r2SCAN meta-GGA run on hafnium indium carbide MAX phase finished: electron-phonon interaction constant λ_el-ph = 0.17, relative contribution of the three lowest phonon branches to λ = 14 %, superconducting transition temperature = 0.00 K, anisotropic superconducting transition temperature = 0.00 K, γ (with electron-phonon mass enhancement) = 2.6 mJ/(K² mol of formula units), spin-summed density of states at the Fermi energy = 0.24 per eV per atom [lab value: Sommerfeld coefficient = 3.4 mJ/(mol K²) (211 MAX phase, low-temperature heat capacity)]
r2SCAN meta-GGA run on LaAgSb2 (P4/nmm) finished: electron-phonon interaction constant λ_el-ph = 0.38, relative contribution of the three lowest phonon branches to λ = 18 %, superconducting transition temperature = 0.00 K, anisotropic superconducting transition temperature = 1.8 K, γ (with electron-phonon mass enhancement) = 2.5 mJ/(K² mol of formula units), spin-summed density of states at the Fermi energy = 0.19 per eV per atom [lab value: electron–phonon coupling constant = 0.34 (single crystal, by McMillan's formula, McMillan formula with onset Tc = 0.29 K), superconducting temperature = 0.27 K (within the charge-density-wave state, by relaxation calorimetry, on a single crystal), Sommerfeld coefficient = 1.948 mJ/(mol K²) (within the charge-density-wave state, above 1 K, by relaxation calorimetry, on a single crystal)]
PBEsol + spin-orbit coupling run on CeRh3 (Pm-3m) finished: electron-phonon interaction constant λ_el-ph = 0.29, relative contribution of the three lowest phonon branches to λ = 33 %, superconducting transition temperature = 0.00 K, anisotropic superconducting transition temperature = 0.00 K, γ (with electron-phonon mass enhancement) = 9.5 mJ/(K² mol of formula units), spin-summed density of states at the Fermi energy = 0.78 per eV per atom [lab value: Sommerfeld coefficient = 14 mJ/(mol K²) (AuCu3 type)]
r2SCAN meta-GGA run on NiSi (Pmmn) finished: electron-phonon interaction constant λ_el-ph = 0.21, relative contribution of the three lowest phonon branches to λ = 49 %, superconducting transition temperature = 0.00 K, anisotropic superconducting transition temperature = 0.00 K, γ (with electron-phonon mass enhancement) = 1.4 mJ/(K² mol of formula units), spin-summed density of states at the Fermi energy = 0.25 per eV per atom [lab value: NiSi (Pnma): Sommerfeld coefficient = 1.73 mJ/(mol K²)]